Computed values

Formula	Symmetry	Case	Method	Result	measured
LaIr2B2C	I4/mmm, #139	-	r2SCAN	ρ(300 K) 16.4 micro-ohm cm	-
SnSe2	-	2D sheet	HSE06@PBE	electron affinity (EA) 5.00 eV	-
MgV4O5	R3m	-	r2SCAN+U	volume 9.9 Å³/atom	-
Li6MgTiN4	I-4	temperature: 300	Boltzmann equation in PET-MAD, on a structure that the potential relaxed and DFT didn't	average κ_L at 300 K (MLIP, BTE) 6.62 W/m·K; phonon thermal conductivity in the direction of highest conductivity at 300 K from Boltzmann transport calculations with an ML potential 8.01 W/m·K; lattice thermal conductivity along the least conductive direction at 300 K (BTE, machine-learned potential) 3.85 W/m·K; κ_L anisotropy (max/min) at 300 K from the phonon BTE with an ML potential 2.08; mean lattice contribution to the thermal conductivity at 300 K with all elements monoisotopic (Boltzmann equation, machine-learnt potential) 6.69 W/m·K; MLIP-predicted mean relative line width of the phonon modes at 300 K from the Peierls-Boltzmann equation 4.1 %	-
InPS4	I-4, #82	-	r2SCAN	volume 24.9 Å³/atom	volume 23.87 Å³/atom (diffraction)
La2Mn2I	P-6m2	-	PBE	E_f -0.40 eV per atom	-
hcp Re	P63/mmc, #194	ε_biax = +3% in the (10-10) plane, all other strains zero	LDA+SOC	average DOS within approximately ±0.2 eV of the Fermi level 0.779 states/eV per atom	-
HeZnTe	F-43m, #216	-	HSEsol	net magnetic moment μ 0.00 μB/atom	-
Li2OsTaO6	Pc	-	r2SCAN	calculated minimum direct band gap 1.11 eV	-
Cs3(OH)3·2H2O	Imm2, #44	-	HSE06	calculated VBM–CBM gap 5.46 eV	-
InGaAs2	P3m1	(11-20) surface, 8.3 Å film	HSE06	surface electron affinity (EA) 3.61 eV	-
LuIrGa	Pnma, #62	spin-paired calculation	r2SCAN	E_f -0.96 eV per atom	-